Measured properties

Q: What unit-cell volume has been measured for TlBa2Ca2Cu3O9 (tetragonal Tl-1223, P4/mmm, Z = 1)?
A: 235 Å³.

Task: give the experimental result for Rb (bcc, Im-3m, 2 atoms per cell).
Answer: unit-cell volume 176 Å³

Task: give the experimental result for Cs2SiAs2 (Ibam, 20 atoms per cell).
Answer: unit-cell volume 701 Å³

Q: What unit-cell volume has been measured for RbAmCO5 (P63/mmc, Z = 2, diffraction)?
A: 238 Å³.